Calculated properties

crystal; space group; system; method; remark; result; lab value
Na₃Hg₆Sn₄F₂₃; Cm; -; DFT-HSE06; -; calculated minimum vertical gap between the valence and conduction bands 3.62 eV; -
Na₄WO₅; P1̄; -; DFT-HSE06; -; calculated minimum vertical gap between the valence and conduction bands 5.07 eV; -
Y₂Rh₂In; P4/mbm; -; DFT-PBE; -; "ρ 7.71 g/cm3; formation energy with respect to competing phases 33 meV per atom; cohesion energy 5.17 eV per atom; DOS at EF 0.59 per eV per atom"; -
LiTcO₃; R3c; -; DFT-PBEsol; -; "ρ 5.21 g/cm3; DOS at EF 0.57 per eV per atom"; -
HfFeRu₂; Fm3̄m; -; DFT-r2SCAN; -; "maximum local magnetic moment 3.40 μB; magnetization 0.83 T; magnitude of the spin polarization at the Fermi level 57 %; energy of the lowest non-ferromagnetic order relative to the ferromagnetic state 11 meV per magnetic atom"; -
MgGa2GeN4; I-4; -; DFT-PBEsol; -; "lowest ω_opt(Γ) (< 0 if imaginary) 199.8 cm-1; direction-averaged optical dielectric constant 5.579; mean phonon thermal conductivity κph at a temperature of 300 K 75.32 W m⁻¹ K⁻¹; lattice thermal conductivity κ⊥ (normal to c) at 300 K 75.42 W m⁻¹ K⁻¹; c-axis phonon thermal conductivity κph at T = 300 K 75.11 W m⁻¹ K⁻¹; isotopically pure lattice thermal conductivity κ_pure at 300 K, averaged over x, y and z 81.97 W m⁻¹ K⁻¹"; -
Ta₆Ni₈Be₁₅; Fm3̄m; interstitial Cu atom; DFT-r2SCAN; -; "binding energy of an extra copper atom to the host lattice -3.29 eV; ΔV_rel(Cu_i) 19.6 Å³; change in total magnetization of the cell upon insertion of one Cu atom 0.00 μB"; -
Ir₂B₃; Cm; no spin; DFT-r2SCAN; -; B0 275 GPa; -
YNbO₄; P2₁; -; DFT-HSE06; -; calculated Eg (direct) 4.292 eV; YNbO4 (monoclinic fergusonite, C2/c): band gap 4.56 eV (powder, 300 K, diffuse reflectance)
Ta10W5Re3Sn2; R-3m; -; DFT-r2SCAN; -; net magnetic moment μ 0.0 μB per atom; -
NaGeBr₃; R3̄; -; DFT-r2SCAN; -; ion-clamped dielectric constant (r²SCAN) 3.47; -
aluminum-doped 4H-SiC with a doping concentration of 10^19.55 cm⁻³, grown at 1950 °C, an anion share of 1 and a hydrogen pressure of 10^−1 bar; -; -; VASP (PBEsol with hybrid band edges); hydrogen from H2 or its compound with the anion, whichever gives it the lower chemical potential; "log₁₀(p/cm⁻³) 17.14; EA − EV 0.354 eV; base-10 logarithm of the compensating charge per cubic centimeter 16.51; μ − μ_sat -0.360 eV"; -
CaZn(SeCN)₄; P1; -; r2SCAN, of the electrons alone, at long wavelengths; -; "n 1.741; n_max − n_min 0.296"; -
YSc₂In₂N₅; R3m; +1.5% uniaxial strain along [11-20]; DFT-PBE; -; hole effective mass mh* harmonically averaged over directions 0.418 mₑ; -
wurtzite ZnTe; P6₃mc; -; r2SCAN+rVV10; -; E_f -0.5 eV per atom; ZnTe (F-43m): formation enthalpy -119.3 kJ/mol (298 K)
KVMoO₆; P1̄; -; r2SCAN+rVV10; -; "rigidity modulus 21 GPa; Young's modulus of elasticity 53 GPa"; -
CaRu₂P₂; I4/mmm; -; DFT-PBEsol; -; "ρ 6.454 g/cm3; average nearest-neighbor distance 2.479 Å; lattice parameter a 4.030 Å; c 9.636 Å; mean Ca-site bond distance (CN = 16) 3.129 Å"; a = 4.044 Å (122-type tetragonal, powder XRD)
CsAlSiO₄; P6₃; -; r2SCAN+rVV10; -; calculated minimum vertical gap between the valence and conduction bands 5.38 eV; -
NbOCl₃; C2/c; -; r2SCAN+rVV10; -; "ρ 2.91 g/cm3; formation energy with respect to competing phases 46 meV per atom; cohesion energy 4.64 eV per atom"; NbOCl3 (P42/mnm): density 3.05 g/cm³
UTeO₆; R3̄; -; DFT-r2SCAN; -; "ρ 6.60 g/cm3; formation energy with respect to competing phases -14 meV per atom; cohesion energy 5.19 eV per atom"; -
Cu₂ZnSnO₄; P3̄m1; -2.4% biaxial strain in the (0001) plane, other dimensions held; rigid-ion Morse (force field); -; "strain energy Es 11.92 meV per atom; mean in-plane stress σ∥ (positive = tensile) -6.379 GPa"; -
SrCaCd4P4; C2/m; -; DFT (LDA); -; electron band mass 0.10 mₑ; -
Zr₄Ti₄N₅; P4̄m2; -; PET-MAD-S 1.6 (machine-learned potential); -; "C44 114.8 GPa; Hill-averaged Poisson ratio 0.233"; -
AlHTe; Cmc21; -; DFT-r2SCAN; -; E_f -0.3 eV per atom; -
ScTcAl2; Fm-3m; -; DFT-r2SCAN; -; volume per atom 16 Å³/atom; -
WTiGe₂; Pmm2; -1.5% uniaxial strain along [001]; DFT-r2SCAN; -; "average DOS within approximately ±0.2 eV of the Fermi level 0.391 states/eV per atom; avg. Fermi velocity vF 6.313 10⁵ m/s; strain energy Es 1.971 meV per atom; σ (uniaxial, tension positive) -2.575 GPa"; -
zincblende HgTe; -; -; DFT-PBEsol; without LO-TO splitting; highest-frequency Γ mode without LO–TO splitting 111 cm-1; HgTe (zinc blende, F-43m): highest zone-centre phonon 116 cm⁻¹ (film, 1.5 K, resonant Raman scattering)
ScYAl₂N₄; R3m; on the lattice of ScInAl2N4; DFT-PBEsol; -; "average nearest-neighbor distance 2.135 Å; mean Y-site bond distance (CN = 6) 2.296 Å"; -
CdLaScO₄; I4mm; -; SCAN; -; hole effective mass mh* harmonically averaged over directions 1.157 mₑ; -
Zn2Mn3Si5N10; Cm; -; DFT-r2SCAN; -; E_f -0.9 eV per atom; -
MgCrO4; Cmcm; -; the Bethe-Salpeter equation (on r2SCAN's bands); -; "total oscillator strength of the first bright excitonic transition 0.31 per nm³; E(S1) − E(T1) 499.8 meV; f_osc (first bright exciton, optimal polarization) 0.9 per nm³; Eb^BSE (lowest singlet exciton) 1.997 eV; energy separation from S1 to the first bright excitonic state 398 meV; E(first non-dark singlet) − E(S1) 0.000 meV"; -
ordered ZrSe₀.₅S₁.₅; P3̄m1; -; DFT-HSE06; -; calculated band gap 1.3 eV; -